Computed values

compound	space group	case	method	remark	result	experiment
CdZnSb₃As	P2₁/c, No. 14	-	HSE06 hybrid DFT	-	calculated direct band gap 0.97 eV	-
Nb₂SiTe₄	P2/m, No. 10	-	r2SCAN+rVV10	-	bulk modulus B 40 GPa	-
C₇NClF₄	Pca2₁, No. 29	-	r2SCAN+rVV10	-	atomic volume 13.2 Å³ per atom	volume 14.17 Å³/atom (180 K, diffraction)
Rb₂NaGdF₆	Fm-3m, No. 225	-	r2SCAN meta-GGA	-	Gd magnetic moment 6.83 Bohr magnetons	-
In₄P₂BiSb	P-4m2, No. 115	-	r2SCAN+rVV10	doubtful: it includes the strain energy of another functional's geometry	heat of formation -0.16 eV/atom	-
Ca₂Ir₂Zn₃Ga	Cm, No. 8	-	r2SCAN meta-GGA	-	bare Drude plasma energy 3.71 eV; smallest principal value of unscreened ħω_p 2.33 eV; energy of the lowest plasmon mode 13.36 eV; LSPR quality factor −ε′/ε″ (λ = 633 nm) 0.43; solar absorptance αs (opaque) 38 %; daylight transmittance of a 10 nm film 24 %	-
Li3Sc2(PO4)3	P21/c	-	r2SCAN meta-GGA	-	effective mass of electrons 23.00 m0	-
Hf₅NiSn₃	P6₃/mcm, No. 193	compare: mixture	DFT-LDA	-	LDA equilibrium volume 19.27 Å³ per atom; LDA formation energy -0.496 eV/atom	-
Ba₂SrCaTe₄	P2/m, No. 10	-	r2SCAN+rVV10	-	C46 10.4 GPa	-
amorphous Zr60Y40 oxide	-	-	r2SCAN+rVV10	a learned potential made the glass	dielectric constant (electronic part) 4.39; static dielectric constant κ 21.8	-
CuAlTeS	I2₁2₁2₁, No. 24	-	HSE06 + SOC	-	intrinsic carrier concentration at 900 K 1.5e+15 cm^-3	-
NiZn₇	Fm-3m, No. 225	-	r2SCAN meta-GGA	-	Ni-3d N(EF) per eV per Ni atom 0.30; Zn-3d N(EF) per eV per Zn atom 0.005	-
Y₃Pd₂AgIn₃	P-62m, No. 189	-	r2SCAN meta-GGA	-	heat of formation -0.78 eV/atom	-
FePd₂PtNi₄	Pmmm, No. 47	-	MACE-MPA-0 (machine-learned potential)	-	atomic volume 12.9 Å³ per atom	-
Sr₂GeSi	Amm2, No. 38	-	r2SCAN meta-GGA	-	calculated band gap 0.00 eV	-
FeNi₂Rh₃	Cmmm, No. 65	-	r2SCAN + SOC	-	magnetocrystalline anisotropy K 1.69 MJ/m³; anisotropy energy E_ani 0.27 meV per magnetic atom; magnetocrystalline anisotropy field μ₀H_A 3.7 T; κ (magnetic hardness) 1.27; upper bound on (BH)_max 264 kJ/m³; spin contribution to the magnetization 1.15 T	-
SrZnGa2S5	P212121	-	r2SCAN meta-GGA	-	calculated density 3.59 g/cm³; energy above the lowest-energy combination of other phases 98 meV/atom; cohesive energy (E_coh) 3.83 eV/atom	-
Li2(BH4)(NH2)	R-3	(11-20) surface, ending in H over 2 H and Li, from the bulk band edges	r2SCAN meta-GGA	-	surface electron affinity χ 1.09 eV	-
Zn₃Sc₂N₄	P6₃/mmc, No. 194	-	r2SCAN meta-GGA	-	calculated density 5.56 g/cm³; energy above the lowest-energy combination of other phases 1 meV/atom	-
SrLaRu₂Ge₂	P4mm, No. 99	-	r2SCAN meta-GGA	-	unscreened plasma energy ħω_pl 2.5 eV; root-mean-square Fermi velocity 0.28 ×10⁶ m/s; spin-summed density of states at the Fermi energy 0.73 per eV per atom; Eliashberg coupling constant λ 0.40; transport electron-phonon coupling constant 0.44; phonon energy at which the cumulative transport electron-phonon coupling reaches half its total 13 meV	-
Hf₃Zr₂Al	Cmmm, No. 65	-	r2SCAN meta-GGA	metallic, and in good metals electrons carry most of the heat	B/G ratio 2.17; speed of sound (longitudinal) 4.17 km s⁻¹; sound velocity vT (shear mode) 2.23 km s⁻¹; average sound velocity 2.49 km s⁻¹; Debye temperature TD 267 K; κ_min 0.62 W m-1 K-1	-
Ag₂CdI₄	P-42m, No. 111	-	r2SCAN meta-GGA	-	heat of formation -0.63 eV/atom	-
Mg₂CrN₃	Cmc2₁, No. 36	Cr_Mg–Mg_Cr double antisite, charge: 0	r2SCAN meta-GGA	-	close anti-site pair energy 1.40 eV	-
Ba₂V₂O₇	P-1, No. 2	hole transport	r2SCAN + SOC	The holes are so heavy that they may hop rather than move in bands, which the calculation assumes	absolute Seebeck coefficient S(T = 600 K) at doping level N = 1e+18 cm⁻³ 764 μV K⁻¹; absolute Seebeck coefficient S(T = 600 K) at doping level N = 1e+19 cm⁻³ 566 μV K⁻¹; absolute Seebeck coefficient S(T = 600 K) at doping level N = 1e+20 cm⁻³ 367 μV K⁻¹; absolute Seebeck coefficient S(T = 600 K) at doping level N = 1e+21 cm⁻³ 164 μV K⁻¹	-